Calculated properties

At the r²SCAN level, Cu3GaS4 [I-42m] (remark: metallic, and in good metals electrons carry most of the heat) shows an electronic thermal conductivity by Wiedemann Franz at 300 K of 26 W/(m K), a bulk over shear modulus of 3.33, a longitudinal sound speed of 5.24 km/s, a transverse sound speed of 2.43 km/s, a mean sound speed of 2.74 km/s, a Debye temperature of 311 K and a minimum lattice thermal conductivity of 0.82 W/(m K).
At the MACE-MPA-0 (machine-learned potential) level, Mo3Si5C8 [P3m1, #156] shows an elastic constant C44 of 75.92 GPa, a Poisson's ratio (Hill average) of 0.268, a longitudinal speed of sound in a polycrystal of 7.909 km/s, a transverse speed of sound in a polycrystal of 4.454 km/s and an elastic Debye temperature of 656.6 K.
At the r²SCAN level, arsenic dissolved at low concentration in Fe3Co7 [C2/m, #12] shows a heat of solution of As of 0.15 eV, a heat of solution of As at saturation of 0.57 eV and a change of volume by one atom of As of 2.8 Å³.
At the r²SCAN level, BaBiO(BO3) [C2/m, #12] shows an elastic constant (C11) of 66.4 GPa, an elastic constant (C12) of 25.1 GPa, an elastic constant (C13) of 34.3 GPa, an elastic constant (C22) of 178 GPa, an elastic constant (C23) of 25.9 GPa and an elastic constant (C33) of 93.2 GPa.
According to PBEsol, BaPtAu4 [Cmmm, #65] has a lowest optical phonon at the zone centre (negative if imaginary) of 48.60 cm⁻¹.
According to PBEsol, HfCd [P4/nmm] has an elastic constant C33 of 106.1 GPa, an elastic constant C44 of 61.29 GPa, a Poisson's ratio (Hill average) of 0.330, a longitudinal speed of sound in a polycrystal of 3.505 km/s, a transverse speed of sound in a polycrystal of 1.767 km/s and an elastic Debye temperature of 215.2 K.
According to HSE06, Y5SbSe5 [C2/m, #12] has a computed band gap with spin-orbit coupling of 0.00 eV.
According to PBEsol, the (10-10) ThPtAl surface [P-62m, #189] (film 6.2 angstroms in thickness) has a density of states within about 0.2 eV of the Fermi level of 0.994 states/eV per atom.
At the r²SCAN+rVV10 level, K2YPuS4 [P2/m, #10] shows an energy above hull of 2 meV/atom, a cohesive energy of 4.86 eV/atom, a density of 4.28 g/cm³ and a formation energy with spin-orbit coupling of -2.079 eV/atom.
At the r²SCAN level, La2Au3SnGe4 [P-4m2, #115] shows an interband ε2 (0.5 eV) of 66, an interband ε2 (0.75 eV) of 48, an interband ε2 (1 eV) of 39, an interband ε2 (1.25 eV) of 33, an interband ε2 (1.5 eV) of 28 and an interband ε2 (2 eV) of 24.
According to r²SCAN, Hf(AsO4)F [C2/m, #12] (at 300 kelvin) has a frequency below which heat is carried (50%) of 60 cm-1 and a frequency below which heat is carried (90%) of 184 cm-1.
At the optPBE-vdW level, HgP2 [R3m] shows a volume of 24.9 Å³/atom.
As measured, LiSi2N3 (Cmc21) has an optical gap of 6.4 eV (the energy of exciton creation, at an unstated temperature, by diffuse reflectance). At the an optimally tuned hybrid level, LiSi2N3 [Cmc21] shows a computed band gap of 7.43 eV.
At the r²SCAN+rVV10 level, RbTlBr2Cl [I4/mcm] shows a states at Fermi level with spin-orbit coupling of 0.22 per eV per atom.
At the PBEsol level, chalcopyrite ZnGeAs2 [I-42d, #122] (under 2 GPa pressure) shows a lowest optical phonon at the zone centre (negative if imaginary) of 63.11 cm⁻¹.
At the r²SCAN level, TaVMn2Ir2Al2 [P-4m2, #115] shows an electrons per atom (filled shells, Ir 5d) of 8.0, a band centre from the Fermi level (filled shells, Ir 5d) of -4.10 eV, an electrons per atom (filled shells, Al 3p) of 2.5 and a band centre from the Fermi level (filled shells, Al 3p) of -4.05 eV.
According to HSE06, Ba3Si2B6O16 [P-1, #2] has a computed least direct gap of 7.47 eV and a computed band gap with spin-orbit coupling of 7.37 eV.
At the r²SCAN level, Mg3Pt5 [Cmmm, #65] shows a shear modulus of 74 GPa and a Young's modulus of 193 GPa.
According to r²SCAN+rVV10 with HSE06 band edges, a substitutional In impurity at the Cd site (In_Cd) in HgCd2Se2S [Cmc21, #36] has a transition level above valence band (+1/0) of 1.19 eV and a transition level below conduction band (+1/0) of 0.01 eV.
At the HSE06 level, a Se-site vacancy (V_Se) in Hg2CdSe3 [Cc, #9] (crystallographic site 4a located at 0.37, 0.42, 0.12) (remark: further charges may be stable) shows a transition level above valence band (+2/+1) of 0.36 eV, a transition level below conduction band (+2/+1) of 0.01 eV, a transition level above valence band (+1/0) of 0.37 eV and a transition level below conduction band (+1/0) of 0.00 eV.
At the r²SCAN level, Ti3NbZn [C2/m] shows a states at the Fermi level per eV per atom of its element (Ti 3d) of 1.02, a states at the Fermi level per eV per atom of its element (Nb 4d) of 0.73 and a states at the Fermi level per eV per atom of its element (Zn 3d) of 0.016.
According to r²SCAN, Sr2Pt3Si5 [Ibam, #72] has an elastic constant (C44) of 74.5 GPa and an elastic constant (C66) of 73.6 GPa.
At the HSE06 + spin-orbit coupling level, the interface of GaAs with In0.375Al0.0625Ga0.5625P on a (110) GaAs substrate shows an electron barrier from the first layer into the second of 0.248 eV, a hole barrier from the first layer into the second of 0.471 eV, a computed first layer's gap of 1.304 eV and a computed second layer's gap of 2.023 eV.
According to TM, BaSbAsO6 [P312, #149] (under 4 GPa pressure) has a volume of 14.2 Å³/atom.